DFT results

Within r²SCAN+U, CaFeO12P3Sn [R3c] is found to have a G-modulus of 58.5 GPa, a Young's modulus of 153 GPa, a negative ratio of transverse to axial strain of 0.31, a ρ of 3.50 g/cc, a modulus of hydrostatic compression of 133 GPa and an A^U of 0.02.

LiCrUSe4 (lithium chromium uranium selenide) [Imma] was studied in r2SCAN, where its absolute value of eQV_zz/h at the chromium nucleus equals 4.95 MHz and its highest Cr NQR frequency equals 2.50 MHz.

The (121) surface plane of YNiO3 (yttrium nickel oxide) [Pnma] (O-terminated, with 4 O and Y beneath) was studied in r2SCAN, where its O surface-atom displacement along the outward normal, referenced to the slab center equals -0.76 Å.

Within HSE06, Te on P's site next to a vacancy of P in zinc-blende GaP [F-43m] (remark: Te_P–v_P can rearrange into a lower defect; v_P(-3) can rearrange into a lower defect; v_P can rearrange into a lower defect; a lower state of v_P(-3) may be missing) is found to have a binding energy E_b (energy released on pairing) for E_F at the CBM of 0.51 eV.

Within r²SCAN+rVV10, NOTT-400 (C16H8O10Sc2) is found to have a n(Sc 3d) per atom summed over filled states of 1.1, an occupied Sc 3d band center relative to the valence band maximum of -3.53 eV, a n(H 1s) per atom summed over filled states of 0.6, an occupied H 1s band center relative to the valence band maximum of -5.35 eV, a n(C 2p) per atom summed over filled states of 2.6 and an occupied C 2p band center relative to the valence band maximum of -4.64 eV.

Sc2Rh5AgB2 [P4/mbm] was studied in r2SCAN, where its absolute value of eQV_zz/h at the boron nucleus equals 0.474 MHz and its highest B NQR frequency equals 0.245 MHz.

Within r2SCAN, BaY2O4 [Pnma] is found to have a constant-volume specific heat (Cv, 298 K) of 0.390 kJ/(kg K).

Within r²SCAN+rVV10, Cs3AlSb2 (cesium aluminum antimonide) [Ibam] is found to have an occupied Sb 5p band center relative to the valence band maximum of -1.27 eV.

Within r2SCAN, Ba2Ag3In [Cm] is found to have a CIE L* of 81, a CIELAB a* of -1, a b* value of 7 and a CIELAB chroma of 7.

As measured, CeScSi (I4/mmm) has a volume of 24.26 Å³/atom (diffraction). CeScSi [I4/mmm] was studied in SevenNet-0 (machine-learned potential), where its atomic volume equals 23.8 A^3/atom.

Sc2Fe6Ge3 (scandium iron germanide) [P-62m] was studied in r2SCAN, where its G-modulus equals 43.5 GPa, its Young's modulus equals 115 GPa, its negative ratio of transverse to axial strain equals 0.33, its ρ equals 6.49 g/cc, its modulus of hydrostatic compression equals 111 GPa and its A^U equals 1.2.

Within CHGNet 0.3.0 (machine-learned potential), SnSi3 (tin silicide) [R-3m] ((0001) in-plane biaxial strain of -3%) is found to have a lowest ω_opt(Γ) (< 0 if imaginary) of 29.38 1/cm.

CCsNSe [Pnma] was studied in HSE06, where its computed energy gap equals 4.82 eV.

Within r²SCAN + SOC, Pt2TiS6 [C2/m] is found to have a valence-band spin splitting of 0.00 meV, a spin-splitting parameter α of the valence band of 0.00 eV Å, a conduction band spin-splitting energy of 0.00 meV and a conduction-band spin-splitting coefficient α of 0.00 eV Å.

antiperovskite AlNSc3 was studied in r2SCAN (remark: without LO-TO splitting), where its highest optical phonon frequency at Γ equals 510 1/cm.

the junction between Sr0.5Pb0.5Zr0.75Sn0.25O3 and Ca0.5Pb0.5HfO3 grown on BaHf0.75Ti0.25O3(001) was studied in a dielectric-dependent hybrid + SOC, where its VBO (Sr0.5Pb0.5Zr0.75Sn0.25O3 relative to Ca0.5Pb0.5HfO3) equals -0.217 eV, its computed band gap of Sr0.5Pb0.5Zr0.75Sn0.25O3 equals 4.456 eV and its computed band gap of Ca0.5Pb0.5HfO3 equals 4.431 eV.

Within HSE06 + SOC, Au2SnS3 (gold tin sulfide) [Cmc21] is found to have a relaxation-time-normalized electrical conductivity of the undoped crystal at 900 K of 4.5e-05 ×10¹⁸ per Ω m s.

Within r2SCAN, CdCrO4 (cadmium chromium oxide) [C2/m] is found to have an average Bader charge of Cd of 1.46 e, an average Bader charge of Cr of 2.21 e and an average Bader charge of O of -0.92 e.

Within r2SCAN, intermetallic RhSn2 [I4/mcm] is found to have a per cent change in a-axis length for a unit-cell volume change of 1 per cent of 0.31 and a relative change in cell parameter c (%) for a relative volume change of 1% of 0.38.

V_O[0] in B3InO6 [C2] (O-rich) was studied in r2SCAN, where its defect formation energy equals 5.35 eV.

Within HSE06, C on O's site next to Nb on Zr's site in monoclinic ZrO2 [P21/c] (remark: C_O–Nb_Zr(+7) may not be converged) is found to have a magnetic moment (q = +7) of 0 μB.

La3NiGe3 (lanthanum nickel germanide) [C2/m] was studied in r2SCAN, where its G-modulus equals 35.6 GPa, its Young's modulus equals 91.0 GPa, its negative ratio of transverse to axial strain equals 0.28, its ρ equals 6.81 g/cc, its modulus of hydrostatic compression equals 67.9 GPa and its A^U equals 0.65.

Within HSE06, RhAlF6 (rhodium aluminum fluoride) [R-3] is found to have a formation energy per atom of -2.74 eV atom⁻¹.

BaCo2F8Sb [P-1] was studied in r²SCAN+U, where its n(Sb 5p) per atom summed over filled states equals 1.0, its DOS-weighted average of E − E_F over occupied Sb 5p states equals -8.74 eV, its n(F 2p) per atom summed over filled states equals 5.6 and its DOS-weighted average of E − E_F over occupied F 2p states equals -7.15 eV.